1. PtO2 (platinic oxide) (space group R-3m): HSE06+D3 average volume per atom 12.0 Å³/atom
2. CuAuCs2Se2 (space group C2/m): r2SCAN+D4 average volume per atom 37.6 Å³/atom
3. B2O3 (boric oxide) (space group Fdd2): HSE06 hybrid DFT average volume per atom 13.2 Å³/atom [expt.: B2O3 (P3121): volume 9.05 Å³/atom (diffraction)]
4. Ni6Ca3Ge2 (space group Im-3m): r2SCAN meta-GGA average volume per atom 15.8 Å³/atom
5. MnNb35N18 (space group Cm): r2SCAN meta-GGA average volume per atom 13.4 Å³/atom
6. Ti3Te (space group Pm-3n), -1% uniaxial strain along [001]: GGA-PBEsol average volume per atom 16.8 Å³/atom
7. OsPaFeO6 (space group C2/c): r2SCAN+U average volume per atom 12.4 Å³/atom
8. PdZrAs2 (space group P4/nmm): r2SCAN meta-GGA average volume per atom 17.6 Å³/atom
9. Ru4Ti3Si (space group R-3m): r2SCAN meta-GGA average volume per atom 13.9 Å³/atom
10. LaCu2AsP (space group Cmcm): MACE-MPA-0 (machine-learned potential) average volume per atom 17.9 Å³/atom
11. Ge2Te (space group Cmcm): r2SCAN+rVV10 average volume per atom 27.8 Å³/atom
12. Mg2RhIrSn4 (space group Amm2): r2SCAN meta-GGA average volume per atom 20.4 Å³/atom
13. TaVGa2 (space group Pm): r2SCAN meta-GGA average volume per atom 15.3 Å³/atom
14. PtNiZr4Ge2Si2 (space group Cm): GGA-PBEsol average volume per atom 16.6 Å³/atom
15. Pt3IrY2Si4 (space group P-4m2): r2SCAN meta-GGA average volume per atom 16.9 Å³/atom
16. Re3Mo4Ta3Li4N16 (space group Amm2): r2SCAN meta-GGA average volume per atom 9.9 Å³/atom
17. Mo5Nb3 (space group Im-3m): r2SCAN meta-GGA average volume per atom 16.4 Å³/atom
18. La2Ru2Zn15 (space group R-3m): r2SCAN meta-GGA average volume per atom 16.1 Å³/atom
19. Ag5Al6 (space group Immm): r2SCAN meta-GGA average volume per atom 17.0 Å³/atom
20. Ag3Pt (space group Pm-3m): r2SCAN meta-GGA average volume per atom 16.6 Å³/atom
21. Rh3La2Sb2 (space group I213): r2SCAN meta-GGA average volume per atom 23.7 Å³/atom
22. SrHfO3 (space group Cmcm): MACE-MPA-0+D3(BJ) (machine-learned potential) average volume per atom 13.5 Å³/atom
23. InAl3P3Sb (space group P3m1): GGA-PBEsol average volume per atom 23.7 Å³/atom
24. Pb3Sn2GeTe6 (space group P1): GGA-PBEsol average volume per atom 31.5 Å³/atom
25. MnS (space group P63/mmc): DFT-LDA (remark: not the ground state) average volume per atom 12.1 Å³/atom [expt.: MnS (F-43m): volume 21.95 Å³/atom (diffraction)]
26. NbGaBa2O6 (space group Fm-3m), (111)-plane biaxial strain: +1.5%: GGA-PBEsol average volume per atom 13.2 Å³/atom
27. CuAgBa2S2F2 (space group P-4m2): r2SCAN meta-GGA average volume per atom 20.1 Å³/atom
28. CdRu2Ba (space group R-3m): rMS-RPBEl average volume per atom 26.5 Å³/atom
29. KSbSe2 (space group P-1): HSE06 hybrid DFT average volume per atom 33.8 Å³/atom [expt.: volume 30.48 Å³/atom (diffraction)]
30. Ir3TcNp2P4 (space group P-4m2): r2SCAN meta-GGA average volume per atom 16.4 Å³/atom
31. InSe (indium(II) selenide) (space group I4/mmm): rVV10 average volume per atom 26.4 Å³/atom
32. ZnMn2C (space group R-3m): r2SCAN meta-GGA average volume per atom 11.3 Å³/atom